DFT results

r2SCAN meta-GGA run on Co₄Zn₅ intermetallic in I4/mmm finished: volume = 12.3 Å3/atom
r2SCAN meta-GGA run on Gd₃Si₂O₆Cl₅ in C2/m finished: volume = 20.0 Å3/atom
r2SCAN meta-GGA run on MgCu2-type YPt₂ finished: volume = 18.6 Å3/atom; vs measured: volume = 18.22 Å³/atom (diffraction)
r2SCAN meta-GGA run on MgBe₆C₂N₂ in P4̄m2 finished: volume = 7.6 Å3/atom